Computed values

According to r²SCAN, tetragonal LuCoGa5 in P4/mmm has a bulk modulus B_0 of 101 GPa. According to BEEF-vdW, grossular (Ca3Al2Si3O12) has a bulk modulus B_0 of 151 GPa. As measured, it has a bulk modulus of 167 GPa (isothermal). At the r²SCAN level, rhombohedral Zr3Fe8Ga in R3m shows a bulk modulus B_0 of 141 GPa. At the r²SCAN level, Pd3Te4 in C2/m shows a bulk modulus B_0 of 78 GPa. At the GGA-PBEsol level, tetragonal Ba2Re2O9 in P4/nmm shows a bulk modulus B_0 of 28 GPa. According to r²SCAN, Ti2Mo4Si5 in Ibam has a bulk modulus B_0 of 212 GPa. At the r²SCAN level, rhombohedral GaRh3O6 in R3 shows a bulk modulus B_0 of 244 GPa. According to r2SCAN+rVV10, hexagonal Ga2TeSe in P63mc has a bulk modulus B_0 of 29 GPa. At the rVV10 level, monoclinic Y4TeSe3At4 in Cm shows a bulk modulus B_0 of 25 GPa. According to r²SCAN, orthorhombic YAuGa in Imm2 has a bulk modulus B_0 of 100 GPa. According to r2SCAN+rVV10, orthorhombic CsLuZnS3 in Cmcm has a bulk modulus B_0 of 36 GPa. At the GGA-PBEsol level, cubic Li6Pd2H7 in Fm-3m shows a bulk modulus B_0 of 67 GPa.